Computed values

HSE gives Na3Pm2BiSe6 (C2/m) (remark: 4f levels left out) a calculated E_gap of 3.02 eV.

GGA-PBEsol gives a (110)-oriented slab of Sc3GaO (~13 Å thick, indexed on the ordered crystal's axes, outermost Sc replaced by Bi) a calculated E_gap of 0.00 eV.

GAM gives Y2Se3 (C2/c) (on the lattice of Sc2Se3) a calculated E_gap of 0.67 eV.

HSE predicts that Rb3Pa2Se5Cl2 (I4/mmm) has a calculated E_gap of 0.00 eV.

r²SCAN gives VRu3Rh2Ir2 (Fmmm) a calculated E_gap of 0.00 eV.

PBEsol0 gives CsNaZnS2 (I-4m2) a calculated E_gap of 3.75 eV.

GGA-PBEsol predicts that BaCaPb (Pnma) has a calculated E_gap of 0.20 eV.

HSE06+D3 gives zinc-blende ZnPo a calculated E_gap of 0.62 eV.

TPSSh gives InAl2P2As (Cm) a calculated E_gap of 2.11 eV.

HSE gives ordered Rb0.5K0.5ZnAs0.5P0.5 (P3m1) a calculated E_gap of 1.27 eV.

HSE predicts that YMoN3 (Cmcm) has a calculated E_gap of 1.53 eV.

GGA-PBEsol predicts that Zr2CoGe (Pmc21) has a calculated E_gap of 0.00 eV.

DFT-LDA predicts that Rh2Ni3 (Immm) has a calculated E_gap of 0.00 eV.

DFT-LDA gives SnC (P63mc) a calculated E_gap of 1.08 eV.

SG4 gives IrRu6 (R-3m) a calculated E_gap of 0.00 eV.

HLE17 gives In3GaTe2Se2 (R3m) a calculated E_gap of 0.38 eV.

HSE predicts that NbIrSe4 (Cm) has a calculated E_gap of 0.69 eV.

HSE gives cubic SiP2O7 (Pa-3) a calculated E_gap of 7.94 eV.

HSE gives Mg6VO8 (Fm-3m) a calculated E_gap of 2.76 eV.

In the lab, unstrained NbAs (I41md) shows a band gap of 0 eV (a metal, no gap). HISS+SOC predicts that NbAs (I41md) (-2.4% isotropic strain within the (100) plane) has a calculated E_gap of 0.00 eV.

HSE gives KAg7Br12 (Im-3) a calculated E_gap of 0.00 eV.

When Mg0.25Zn0.75O (alloy, wurtzite, P63mc) is measured, the band gap is 3.8 eV (film, 300 K, optical absorption). r²SCAN gives ordered Mg0.25Zn0.75O (P-4m2) (+3% isotropic strain within the (001) plane) a calculated E_gap of 1.64 eV.

HSE predicts that AgInTeSe (I212121) has a calculated E_gap of 0.95 eV.

GW (G₀W₀@r²SCAN) predicts that BiSe2 (C2/m) has a calculated E_gap of 1.12 eV.

HSE predicts that a (11-20)-oriented slab of ScMoC2 (~8 Å thick, indexed on the ordered crystal's axes, outermost Sc replaced by Lu) has a calculated E_gap of 0.00 eV.

HISS predicts that half-Heusler YNiSb has a calculated E_gap of 0.45 eV.

HSE gives VO (Cmcm) a calculated E_gap of 3.37 eV.

r²SCAN predicts that SrPd2Pt3 (P6/mmm) has a calculated E_gap of 0.00 eV.

r²SCAN gives Sr2NiRh3 (R-3m) a calculated E_gap of 0.00 eV.

In experiments on CaCl2 (Pnnm), the band gap is 10.5 eV (single crystal, XPS and quantum yield). HSE predicts that orthorhombic CaCl2 (Pnnm) has a calculated E_gap of 7.06 eV.

GGA-PBEsol gives a (010)-oriented ZrMnP surface (Pnma) (d_slab = 3.6 Å) a calculated E_gap of 0.00 eV.

r²SCAN gives PdAg2Zn5 (I4/mmm) a calculated E_gap of 0.00 eV.